formula  space group  case  theory  remark  result  experiment
C6H18I4N2Pb  No. 14  -  r2SCAN+rVV10  -  field gradient Vzz (N) 1.20 ×10²¹ V/m²; field gradient's asymmetry (N) 0.23; quadrupole coupling size (N) 0.595 MHz; highest NQR line (N) 0.481 MHz; field gradient Vzz (Pb) -12.5 ×10²¹ V/m²; field gradient's asymmetry (Pb) 0.36  -
Pt3Ag2  R-3m  -  r2SCAN+rVV10  -  net moment 0.0 μB/atom  -
monoclinic lanthanum cobalt manganite  -  -  r2SCAN+U  -  Curie temperature 268 K; mean field temperature 380 K; Curie Weiss temperature 379 K; magnon bandwidth 133 meV; spin wave stiffness 161 meV Å²; exchange stiffness 3.3 pJ/m  Curie temperature = 225 K (roughly)
Pd8As  No. 139  -  DFT (r2SCAN)  -  unscreened plasma energy of free electrons 4.69 eV; least unscreened plasma energy over polarisations 4.54 eV; plasmonic quality −ε1/ε2 at 633 nm 0.77; sunlight absorbed by an opaque piece 28 %; daylight through a 10 nm film 22 %; width of hyperbolic range 0.00 eV  -
Rb2NaRhI5Br  Cm  -  DFT (r2SCAN)  -  mean distance from Br to its nearest neighbour 2.559 Å; mean distance from I to its nearest neighbour 2.706 Å  -
AlMg4Sc3  No. 71  -  DFT (r2SCAN)  -  bulk modulus 53 GPa  -
Al6Pt4RhNi  No. 139  -  HISS  -  density of states within about 0.4 eV of the Fermi level 0.265 states/eV per atom  -
lead (001)–tantalum hemicarbide (01−11) interface  -  -  r2SCAN+rVV10  -  work of separation 1.68 J/m²; work of adhesion (at most twice the metal's surface energy) 0.93 J/m²; contact angle 0 degrees; spacing 2.40 Å  -
Sn2Ba5As  No. 140  -  DFT (r2SCAN)  -  states at the Fermi level 0.039 per eV per atom  -
MgHg2ZnSe4  R3m  +1.6% uniaxial strain along [0001]  SevenNet-0 (machine-learned potential)  -  lowest optical phonon at the zone centre (negative if imaginary) 22.38 cm⁻¹  -
SrKSb  No. 194  Cs replacing K (Cs(K)), 1/16 substitution  DFT-PBEsol  -  substitution energy 0.3 eV  -
PdSe2  Pa-3  -  DFT (r2SCAN)  -  plasma frequency 3.49 eV; rms Fermi velocity 4.02 ×10⁵ m/s; resistivity times mean free path 18.4 ×10⁻¹⁶ Ω m²  -
SrAg3Sn  Cm  -  DFT (r2SCAN)  -  reflectance (450 nm) 62 %; reflectance (550 nm) 66 %; reflectance (633 nm) 63 %; reflectance (650 nm) 62 %  -
IrRu2Fe  No. 62  -  DFT (r2SCAN)  -  sizes of spin moments (with spin-orbit coupling, Fe) 2.82 μB  -
Ba5Sb2P  No. 15  -  r2SCAN+rVV10  the magnetic order is undecided  net moment 0.1 μB/atom  -
CdI2-type titanium dichloride(0001) surface  -  terminated by Cl over Ti, from the bulk band edges  r2SCAN+U+rVV10  -  surface electron affinity 3.2 eV  -
CuNi9O10  P-1  at 300 K  r2SCAN+U  -  median free path (heat carriers) 47 nm; median speed (heat carriers) 3.5 km/s; median lifetime (heat carriers) 11 ps  -
CrB-type ScSi  Cmcm  -  DFT (r2SCAN)  -  mean Bader charge (Sc) 1.47 e; mean Bader charge (Si) -1.47 e  -
Cu4Te2SeS  No. 121  -  DFT (r2SCAN)  -  field gradient Vzz (Se) 7.50 ×10²¹ V/m²; field gradient's asymmetry (Se) 0.00; field gradient Vzz (S) 2.05 ×10²¹ V/m²; field gradient's asymmetry (S) 0.00; quadrupole coupling size (S) 3.44 MHz; highest NQR line (S) 1.72 MHz  -
Ga2Fe5Si  No. 139  -  PBEsol+DMFT  -  calculated band gap 0.0 eV  -
Nb3UCs2O12  No. 166  -  DFT (r2SCAN)  -  net spin moment (with spin-orbit coupling) 0.38 μB per formula unit  -
NiNb2Se4S2  No. 12  -  r2SCAN+rVV10  -  unscreened plasma energy of free electrons 2.21 eV; least unscreened plasma energy over polarisations 0.35 eV; lowest plasmon 9.02 eV; sunlight absorbed by an opaque piece 62 %; daylight through a 10 nm film 38 %; width of hyperbolic range 0.12 eV  -
Pd6GeSi2  No. 189  -  DFT (r2SCAN)  -  states at the Fermi level per eV per atom of its element (Pd 4d) 0.11; states at the Fermi level per eV per atom of its element (Ge 4s) 0.038; states at the Fermi level per eV per atom of its element (Ge 4p) 0.22; states at the Fermi level per eV per atom of its element (Si 3p) 0.26  -
CrMnB3  Cmcm  -  DFT (r2SCAN)  -  states at the Fermi level 0.34 per eV per atom  -